compound & symmetry & case & theory & remark & result & observed \\
\hline
ZnGaON & Pmc21, #26 & - & DFT (r2SCAN) & - & electron effective mass 0.18 electron masses & - \\
MoKrI3 & P-6m2, #187 & - & r²SCAN+rVV10 & - & volume 37.9 Å³ per atom & - \\
CaHBr & R-3m & - & r²SCAN+rVV10 & - & magnetic moment 0.00 μB per atom & - \\
knebelite (MnFeSiO4) & - & - & r²SCAN+U & - & volume 11.3 Å³ per atom & - \\
GaInN2 & R3m, #160 & - & DFT-PBEsol & - & calculated smallest direct gap 0.189 eV & In0.5Ga0.5N (alloy, wurtzite, P63mc): band gap 1.75 eV (film, 295 K, optical absorption) \\
hexagonal La2O3 & P-3m1 & - & r²SCAN+rVV10 & - & formation energy -3.75 eV per atom & formation enthalpy -428.7 kcal/mol (hexagonal, 298.15 K) \\
Cs2SrHgF6 & Fm-3m, #225 & - & DFT (r2SCAN) & - & bulk modulus 52 GPa & - \\
BaNi12Be6 & R-3m, #166 & (0001) slab, no spin & DFT (r2SCAN) & - & surface energy 2.11 J/m² & - \\
Li2TiBr6 & P-31m & - & hybrid DFT (HSE06) & - & calculated band gap 2.18 eV & - \\
GaAs & - & +2.4% biaxial strain in the (001) plane, other dimensions held & DFT-PBEsol & - & energy relative to the unstrained cell 12.05 meV/atom; mean in-plane stress, positive in tension 3.351 GPa & - \\
ZrTaC2 & P4/nmm & 2 + 2 superlattice & PET-OMat-S (machine-learned potential) & - & volume 12.1 Å³ per atom & - \\
ZrMoGe & P-62m, #189 & - & DFT (r2SCAN) & - & density 8.21 g/cm³; energy above competing phases 99 meV/atom; cohesive energy 5.62 eV/atom; states at Fermi level 0.71 per eV per atom & - \\
PdAuGaSb & P3m1, #156 & - & PET-OMAD-S (machine-learned potential) & - & lowest optical phonon at the zone centre (negative if imaginary) 65.73 cm⁻¹ & - \\
SrHgCd & P63/mmc, #194 & - & DFT (r2SCAN) & - & calculated band gap 0.00 eV & - \\
Sr2TiGeO6 & I4/m, #87 & on the lattice of Sr2TiPbO6 & DFT-PBEsol & doubtful & hole mass (harmonic mean over directions) 1.170 m_e & - \\
α-MoO3 & - & - & r²SCAN+rVV10 & - & calculated band gap 2.32 eV & band gap 2.9 eV (direct) \\
VF2 & Pbcn, #60 & - & r²SCAN+U+rVV10 & - & density 4.04 g/cm³; energy above competing phases -138 meV/atom & VF2 (tetragonal, P42/mnm): density 3960 kg/m³ \\
RhInGe & P4/nmm, #129 & no spin & r²SCAN+rVV10 & - & density 8.99 g/cm³; cohesive energy 4.53 eV/atom; states at Fermi level 0.45 per eV per atom & - \\
ZrSiC2 & R3m, #160 & - & DFT-PBEsol & without LO-TO splitting & highest zone-center phonon 765 cm⁻¹ & - \\
ferroelectric LiNbO3 & R3c, #161 & at 16 GPa & HSE06@PBE & - & calculated smallest direct gap 5.719 eV & LiNbO3 (R3c) at ambient pressure: smallest direct gap 4.0 eV (single crystal, 298 K, direct transition) \\
HfW3C2 & P63/mmc, #194 & -1% biaxial strain in the (0001) plane & vdW-DF-cx & - & volume 13.2 Å³ per atom & - \\
Li7Ag & Cmmm, #65 & - & DFT (r2SCAN) & - & density 1.77 g/cm³; cohesive energy 1.79 eV/atom; states at Fermi level 0.415 per eV per atom & - \\
ZnTe, doped with 10^17.35 cm⁻³ Li and 10^20.7 cm⁻³ S, grown at 1000 °C with anion share 1 & - & - & VASP (PBEsol) & in holes, at the solubility limit & log10 of the doping limit per cm³ 20.49 & - \\
CaAlSiH & P3m1, #156 & -3% biaxial strain in the (0001) plane & DFT-PBEsol & - & hole mass (harmonic mean over directions) 0.297 m_e; shear modulus (Hill average) 43.98 GPa; Young's modulus (Hill average) 108.5 GPa; elastic constant C11 179.9 GPa; elastic constant C12 66.00 GPa & - \\
Cs3BP2 & P21/c, #14 & no spin & r²SCAN+rVV10 & - & shear modulus 4.9 GPa; Young's modulus 13.3 GPa & - \\
GeSi2O6 & C2, #5 & +1% uniaxial strain along [100] & DFT-PBE & - & lowest optical phonon at the zone centre (negative if imaginary) 111.7 cm⁻¹ & - \\
orthorhombic Ni2Ge & - & - & DFT (r2SCAN) & - & density 9.10 g/cm³; energy above competing phases 3 meV/atom; cohesive energy 4.65 eV/atom; states at Fermi level 0.51 per eV per atom & - \\
SrGe3 & Pm-3m, #221 & - & DFT-PBEsol & - & volume 21.3 Å³ per atom & - \\
Th2Hg & I4/mcm, #140 & - & DFT (r2SCAN) & - & plasma energy in r2SCAN 3.97 eV; resistivity at 300 K of a square wire 8 nm wide in r2SCAN 45.6 μΩ cm; phonon-limited resistivity at 77 K by Ziman's formula in r2SCAN 10.04 μΩ cm; rise of the phonon-limited resistivity with temperature at 300 K in r2SCAN 0.34 % per K; Drude lifetime of the electrons at 300 K 7.1 fs; ratio of the highest to the lowest resistivity by direction in r2SCAN 1.47 & - \\
NaPd3Sb2 & P6mm, #183 & - & PBEsol with the coupling to phonons & - & Sommerfeld coefficient γ 8.36 mJ/(mol K²) & - \\
Sr2GaTaO6 & R-3, #148 & - & DFT (r2SCAN) & - & density 7.07 g/cm³; energy above competing phases -35 meV/atom; cohesive energy 6.19 eV/atom & - \\
V2Si3O11 & R3m & - & r²SCAN+U & - & magnetic moment 0.00 μB per atom & - \\